DFT results

Crystal  Space group  Theory  Result  lab value
Ti5Si3C  P63/mcm  r2SCAN  λep 0.61; share of the total EPC constant due to the three lowest-frequency phonon branches 43 %; superconducting transition temperature 3.0 K; anisotropic superconducting transition temperature 3.3 K; Tc^McMillan 3.6 K; superconducting transition temperature from the Allen–Dynes formula 3.7 K  -
Nb3Ir  Pm-3n  r2SCAN  λep 0.48; share of the total EPC constant due to the three lowest-frequency phonon branches 9 %; superconducting transition temperature 1.2 K; anisotropic superconducting transition temperature 1.3 K; Tc^McMillan 1.3 K; superconducting transition temperature from the Allen–Dynes formula 1.3 K  superconducting temperature = 1.7 K
CuGeAsTe  R3m  PBEsol + spin-orbit coupling  λep 0.31; share of the total EPC constant due to the three lowest-frequency phonon branches 44 %; superconducting transition temperature 0.00 K; anisotropic superconducting transition temperature 0.00 K; renormalized Sommerfeld coefficient γ0(1 + λep) 3.5 mJ/(K² mol of formula units); N_↑(EF) + N_↓(EF) 0.28 per eV per atom  -